Computed values

PBE+D3 gives CrLiGe2O6 in P21/c, no. 14 a lattice constant a of 9.613 Å, a lattice constant b of 8.724 Å, a lattice constant c of 5.344 Å and a cell angle β of 103.03 degrees. Experimentally, it has a = 9.792, b = 8.715, c = 5.335 Å (monoclinic pyroxene, low-temperature, 2 K, neutron powder diffraction, on the paper's own axes). r²SCAN predicts that Ni14TaSi in P4/mmm, no. 123 has an energy above hull of 55 meV/atom, a cohesive energy of 5.00 eV/atom, a density of 9.82 g/cm³ and a formation energy with spin-orbit coupling of -0.140 eV/atom. r²SCAN predicts that Ag5OF5 in C2/m, no. 12 has a states at the Fermi level per eV per atom of its element (Ag 4d) of 0.36, a states at the Fermi level per eV per atom of its element (O 2p) of 0.79 and a states at the Fermi level per eV per atom of its element (F 2p) of 0.10. r²SCAN gives Zn2MgS3 in Cmc21, no. 36 a nearest neighbours (Zn–S) of 2.34 Å and a nearest neighbours (Mg–S) of 2.45 Å.